First-principles data

[r²SCAN] monoclinic niobium(IV) telluride, (010) plane strained biaxially by +4.5%, remaining dimensions unchanged: calculated E_gap = 0.00 eV; vs observed: unstrained NbTe2 (C2/m): band gap = 0 eV (a metal, no gap)
[HSE] monoclinic MgGaGeAs3 (Cc, #9): calculated E_gap = 1.53 eV
[r²SCAN+rVV10] YSe(100) grown on Ho2O2Se(01-11) (remark: this method failed a lab check: work of separation): work per unit area to separate the interface into two free surfaces = 0.72 J/m2
[HSE] tetragonal BaSrO2 (P4/mmm, #123): ε∞ = 3.53, index of refraction (n) = 1.88, refractive index anisotropy (Δn) = 0.001, below-gap reflectance = 0.093, electronic contribution to the polarizability = 8.47 Å³ per formula unit
[PET-OMat-S (machine-learned potential)] orthorhombic MoIr5 (Cmmm, #65): lowest zone-centre optic mode frequency (negative when imaginary) = 96.28 cm^-1
[HSE] Al3H4F5 (C2/c): atomic volume = 10.5 A^3/atom
[MACE-MPA-0 (machine-learned potential)] monoclinic SrSnS2 (Cm, #8): E_form = -1.29 eV per atom
[r²SCAN] Zn3AuGaS5 (P1): D_calc = 5.08 g/cm3, energy relative to competing phases = 59 meV atom⁻¹, cohesive energy per atom = 3.29 eV per atom
[r²SCAN] cubic Co4MnSe8 (F-43m, #216): Co–Se nearest-neighbor distance = 2.34 angstrom, Mn–Se nearest-neighbor distance = 2.40 angstrom
[r²SCAN+rVV10] W(110) on Mo2N(001) (anti-anatase type): reversible work per unit area to separate the interface into two free surfaces = 4.53 J/m2, work of adhesion (capped at twice the metal surface energy) = 4.53 J/m2, contact angle = 81 deg, interface distance d_int = 2.19 angstrom
[r²SCAN+U] CoGaAlO4 (P41), at 300 K: median MFP of heat-carrying phonons = 290 nm, median vg of heat-carrying phonons = 4.5 km s⁻¹, median τ of heat-carrying phonons = 48 ps
[r²SCAN+rVV10 and r²SCAN] monoclinic LaInGeS4 (P21, #4) (remark: signs depend on the cell's orientation): piezoelectric matrix element e34 (stress-charge form) = -0.01 C m⁻², piezoelectric matrix element e36 (stress-charge form) = -0.10 C m⁻²
[GGA-PBEsol] hexagonal lanthanum scandium oxide (P63/mmc, #194): lowest zone-centre optic mode frequency (negative when imaginary) = 77.94 cm^-1, mean electronic dielectric constant ε∞ = 4.491, static refractive index n(0) averaged over directions = 2.119, optical birefringence (extraordinary minus ordinary) = 0.044; vs observed: LaScO3 (Pnma): refractive index = 2.15 (film, ellipsometry at 400 nm)
[r²SCAN] orthorhombic MgNiSnO(PO4)2 (Pnma, #62), 119Sn Mössbauer spectroscopy: Sn isomer shift relative to CaSnO3 or SnO2 = -0.01 mm/s, Sn Mössbauer ΔEQ = 1.02 mm/s, Vzz at the Sn nucleus = -10.7 ×10²¹ V/m², tin electric field gradient (EFG) asymmetry parameter = 0.96
[r²SCAN+rVV10 with HSE06 band edges] monolayer ZrSe3 stacked on monolayer GaS (remark: this method failed a lab check: barrier for holes): valence band step from ZrSe3 to GaS = -1.043 eV
[r²SCAN] tetragonal Gd5Mg3 (P4/mmm, #123): atomic volume = 29.9 A^3/atom